Within GGA-PBE, MnCr2O6 (P42/mnm) is found to have a bulk modulus K of 229 GPa.
Within PET-OMat-S (machine-learned potential), ordered Sc0.25Ga0.5Al0.25N (P-4m2) is found to have a bulk modulus K of 162 GPa.
Ge2IrW (Fm-3m) was studied in r²SCAN, where its bulk modulus K equals 229 GPa.
Within r²SCAN+rVV10, HgSc2Se4 (P2/m) is found to have a bulk modulus K of 34 GPa.
HfWMoC3 (P3m1) was studied in PET-OMAD-S (machine-learned potential), where its bulk modulus K equals 290 GPa.
Within GGA-PBEsol, rock-salt LaSe (Fm-3m) is found to have a bulk modulus K of 78 GPa. As measured, it has a bulk modulus of 74 GPa.
ordered Zr0.25Hf0.75N (Pm-3m) was studied in PW91, where its bulk modulus K equals 267 GPa.
Within GGA-PBEsol, Na2LiY3S6 (C2/m) is found to have a bulk modulus K of 49 GPa.
Ba2AlGaSi2H2 (Cm) was studied in PET-OMAD-S (machine-learned potential), where its bulk modulus K equals 49 GPa.
Within PET-OMAD-S (machine-learned potential), ordered Rb0.25K0.75Br (Pm-3m) is found to have a bulk modulus K of 15 GPa.
LuAlSi (Cmcm) was studied in GGA-PBE, where its bulk modulus K equals 93 GPa.
MoN2Ta (P-3m1) was studied in GGA-PBE, where its bulk modulus K equals 337 GPa.
Within PET-OMAD-S (machine-learned potential), zinc-blende AsGa (F-43m) (at p = 2 GPa) is found to have a bulk modulus K of 73 GPa. Experimentally, AsGa (F-43m) at ambient pressure has a bulk modulus of 74.8 GPa (single crystal, 300 K, from single-crystal elastic constants).
O3Os (Pm-3m) was studied in r²SCAN, where its bulk modulus K equals 257 GPa.
fcc Cu (at p = 4.5 GPa) was studied in PET-OMAD-S (machine-learned potential), where its bulk modulus K equals 174 GPa. Experiment gives Cu (Fm-3m) at ambient pressure a bulk modulus of 140 GPa (cold-drawn).
Within LDA, ordered In0.5Al0.5N (R-3m) (keeping the ScAlN2 lattice) is found to have a bulk modulus K of 303 GPa.
Within GGA-PBEsol, wurtzite InN (P63mc) (-1.2% biaxial strain in the (0001) plane) is found to have a bulk modulus K of 145 GPa. Experimentally, InN (wurtzite, P63mc) has a bulk modulus of 125.5 GPa (fitted with unusually high pressure derivative 12.7, angle-dispersive X-ray diffraction).
Within r²SCAN, BiCa2NSr (P4/mmm) is found to have a bulk modulus K of 55 GPa.
HfSiSe (P4/nmm) was studied in PET-OMAD-S (machine-learned potential), where its bulk modulus K equals 115 GPa.
Within PET-OMat-S (machine-learned potential), Al2Mo3Ti3 (R32) is found to have a bulk modulus K of 149 GPa.
Within r²SCAN, AlPt4Sc (I4/mmm) is found to have a bulk modulus K of 207 GPa.
Within PET-OMAD-S (machine-learned potential), AlB2-type B2Sc (at p = 15 GPa) is found to have a bulk modulus K of 234 GPa. In the lab, B2Sc (P6/mmm) shows a bulk modulus of 196 GPa (powder, high-pressure X-ray diffraction).
Au2Ni3Ti (R3m) was studied in r²SCAN, where its bulk modulus K equals 184 GPa.
BIrPrPt (P3212) (without spin polarization) was studied in GGA-PBE, where its bulk modulus K equals 155 GPa.
Within GGA-PBEsol, ordered In0.5Al0.5P (P-4m2) (uniaxially strained by +0.8% along [110]) is found to have a bulk modulus K of 76 GPa.
Within PET-MAD-S 1.6 (machine-learned potential), AlB2-type B2Hf is found to have a bulk modulus K of 190 GPa. Experiment gives it a bulk modulus of 222 GPa.
Within PET-OMAD-S (machine-learned potential), half-Heusler TiNiSn (F-43m) is found to have a bulk modulus K of 125 GPa. In the lab, it shows a bulk modulus of 124.9 GPa.
KLiS (P4/nmm) was studied in GGA-PBEsol, where its bulk modulus K equals 31 GPa.
ZnAu2O4 (C2/c) was studied in r²SCAN, where its bulk modulus K equals 123 GPa.
Within GGA-PBE, C3Ge5 (P-43m) is found to have a bulk modulus K of 124 GPa.
SSeTe4Zn6 (C222) was studied in PET-OMAD-S (machine-learned potential), where its bulk modulus K equals 55 GPa.
BaSb2Zn (I4/mmm) was studied in r²SCAN, where its bulk modulus K equals 42 GPa.